First-principles data

NiPdB (P21/m, no. 11); DFT (r2SCAN); volume: 10.5 Å^3/atom
Sc2AlN3 (Pmmm); DFT (PBEsol); volume: 10.4 Å^3/atom
RbTl2MoBr6 (P21/c, no. 14); r²SCAN+U+rVV10; volume: 33.5 Å^3/atom
C2H2N4O12 (P21/c, no. 14), biaxial ε_∥ = +2.4%, (010) plane; r²SCAN+D3(BJ); volume: 11.6 Å^3/atom [measured: unstrained C2H2N4O12 (P21/c): volume = 11.43 Å³/atom (173 K, diffraction)]
Mo3InO9 (P6mm, no. 183), +1.2% [0001] uniaxial strain; PET-OMat-S (machine-learned potential); volume: 15.0 Å^3/atom
BaCuZn2 (Cmcm, no. 63); vdW-DF-C09; volume: 21.2 Å^3/atom
V4AsPN2 (P-6m2, no. 187); DFT (r2SCAN); volume: 11.5 Å^3/atom
Zr8MnNi (C2/m, no. 12); PET-OMat-S (machine-learned potential); volume: 20.4 Å^3/atom